formula & symmetry & theory & remark & result & experimental value \\
\hline
PrB₂O₄Cl & P1̄ & r²SCAN & 4f levels left out & hull distance 0.0 meV/atom; theoretical density 4.10 g/cm³ & - \\
WC-type niobium(III) nitride & - & HSE & - & cell volume per atom 10.6 Å3/atom & volume 10.44 Å³/atom (diffraction) \\